CuCsS₄ [P2₁2₁2₁, orthorhombic] was studied in HSE06, where its calculated band gap equals 2.85 eV.
Within HSE06, Rh₃RuMo₂Si₂ [I4mm, tetragonal] (under uniaxial strain of -2.4% in the [110] direction, other dimensions fixed) is found to have a calculated band gap of 0.00 eV.
Within HSE06, CaAlPaO5 [C2/c] is found to have a calculated band gap of 5.45 eV.
Within HSE06, LaAsS [Pnma] is found to have a calculated band gap of 0.59 eV.
LaAc4N5 [I4] was studied in HSE06, where its calculated band gap equals 0.77 eV.
Within r2SCAN, BaZr4Si2 [Cmcm] is found to have a calculated band gap of 0.00 eV.
TiFeBi₂O₆ [Pm, monoclinic] was studied in HSE06, where its calculated band gap equals 1.28 eV.
Cs2PbAt2Cl2 [I4/mmm] was studied in HSE06, where its calculated band gap equals 2.97 eV.
Within r2SCAN, Sc₆Mg₂BO [Fm-3m, cubic] is found to have a calculated band gap of 0.00 eV.
Bi₂Te₃SeCl₈ [P1, triclinic] was studied in rev-vdW-DF2, where its calculated band gap equals 1.01 eV.
CdAl4Sb4S [R3m] was studied in r2SCAN, where its calculated band gap equals 1.02 eV.
Within r2SCAN, Nd₂O₂(CO₃) (neodymium oxycarbonate) [Cmcm, orthorhombic] (remark: 4f levels left out) is found to have a calculated band gap of 4.42 eV.
Within HSE06, ZnIrBa₂O₆ [Fm-3m, cubic] (remark: doubtful: the cells may be in different spin or electronic states, so their differences needn't come from the stated change) is found to have a calculated band gap of 1.52 eV.
Measurements on VB2 (P6/mmm) find a band gap of 0 eV (a metal, no gap). AlB2-type vanadium diboride was studied in WC, where its calculated band gap equals 0.00 eV.
SnInSr₄N₂ [Amm2, orthorhombic] was studied in r2SCAN+rVV10, where its calculated band gap equals 0.00 eV.
Within r2SCAN+rVV10, C5H11NO2S [C2/c] is found to have a calculated band gap of 4.02 eV.
Within HSE06, ThIn₂BaCl₈ [Pmmm, orthorhombic] is found to have a calculated band gap of 3.57 eV.
Sn₂PaBr₈ [C2/m, monoclinic] was studied in HSE06, where its calculated band gap equals 2.95 eV.
ZnCa₂AsN [P2₁/m, monoclinic] was studied in HSE06, where its calculated band gap equals 1.45 eV.
AgGa₂O₆P [C2/c, monoclinic] was studied in HSE06, where its calculated band gap equals 3.94 eV.
Within HSE06, C₂H₁₂CuN₈O₈ [C2/c, monoclinic] is found to have a calculated band gap of 3.04 eV.
Within HSE06, Bi₃CuHf₂ [P-4m2, tetragonal] is found to have a calculated band gap of 0.00 eV.
AlCsAsH [P3m1, trigonal] was studied in r2SCAN, where its calculated band gap equals 2.40 eV.
HgTi₂Cl₄ [C2/m, monoclinic] was studied in HISS+SOC, where its calculated band gap equals 0.56 eV.